Calculated properties

rhombohedral Al2As5BGa2 in R3m | HSE06 (remark: doubtful: it includes the strain energy of another functional's geometry) | heat of formation: -0.32 eV/atom
Heusler GaNi2Ti in Fm-3m | LDA | heat of formation: -0.60 eV/atom [observed: formation enthalpy = -170 kJ/mol (by high-temperature direct reaction calorimetry)]
Sc6Ag2Al in Immm | r2SCAN | heat of formation: -0.18 eV/atom
orthorhombic Ga3In2Mg3 in Immm | SG4 | heat of formation: -0.10 eV/atom
monoclinic ordered Ba2SiTe3.5S0.5 in Pm | PET-OMat-S (machine-learned potential) | heat of formation: -1.15 eV/atom
hexagonal Co2CuGe2 in P-6m2 | r2SCAN | heat of formation: 0.13 eV/atom
cubic PRhRu in F-43m | SCAN (remark: doubtful: it includes the strain energy of another functional's geometry) | heat of formation: -0.59 eV/atom
Ni2In3 in P-3m1 | HSE06 (remark: doubtful: it includes the strain energy of another functional's geometry) | heat of formation: -0.27 eV/atom [observed: formation enthalpy = -104 kJ/mol (at 298 K)]